Computed values

At the MACE-MPA-0 (machine-learned potential) level, orthorhombic Fe2PdNi5 (space group No. 55) shows a mean atomic volume of 12 Å3/atom.
According to DFT (PBEsol), hexagonal zinc sulfide (space group No. 186) (at p = 2.5 GPa) has a mean atomic volume of 19 Å3/atom. Experiment gives ZnS (16-layer polytype, P63mc) at ambient pressure a volume of 19.78 Å³/atom (diffraction).
At the rVV10 level, orthorhombic boron nitride (space group No. 42) shows a mean atomic volume of 9 Å3/atom. When BN (F-43m) is measured, the volume is 5.91 Å³/atom (diffraction).
According to r2SCAN meta-GGA, rhombohedral TiVC2 (space group No. 166) has a mean atomic volume of 10 Å3/atom.
According to r2SCAN meta-GGA, rhombohedral Sc4CuAgGa2 (space group No. 166) has a mean atomic volume of 19 Å3/atom.
According to r2SCAN meta-GGA, Li3TaNb2Co3Al3 (space group Cc) has a mean atomic volume of 13 Å3/atom.
According to HSEsol, monoclinic Mg16Sn15SiAs16P16 (space group No. 5) has a mean atomic volume of 25 Å3/atom.
At the r2SCAN meta-GGA level, Ba3Sr3Ag2Au (space group P-62m) shows a mean atomic volume of 39 Å3/atom.
At the r2SCAN meta-GGA level, epsilon-Fe2N-type ditungsten carbide shows a mean atomic volume of 12 Å3/atom.
At the r2SCAN meta-GGA level, monoclinic In2Ga2BAs5 (space group No. 8) (uniaxially strained by +2% along [100]) shows a mean atomic volume of 23 Å3/atom.
According to r2SCAN meta-GGA, monoclinic BaAg3As2 (space group No. 12) has a mean atomic volume of 23 Å3/atom.
At the r2SCAN meta-GGA level, hexagonal Sc7Pd3H8 (space group No. 186) shows a mean atomic volume of 12 Å3/atom.
According to DFT (PBEsol), trigonal BaFePtO6 (space group No. 163) (opposite spins on successive (0001) layers) (remark: doubtful) has a mean atomic volume of 14 Å3/atom.
At the r2SCAN meta-GGA level, tetragonal Sc4Co3Ru (space group No. 123) shows a mean atomic volume of 16 Å3/atom.
At the DFT (PBEsol) level, orthorhombic Sc2TiN3 (space group No. 71) shows a mean atomic volume of 10 Å3/atom.
According to r2SCAN meta-GGA, tetragonal Ca3CePd4 (space group No. 123) has a mean atomic volume of 22 Å3/atom.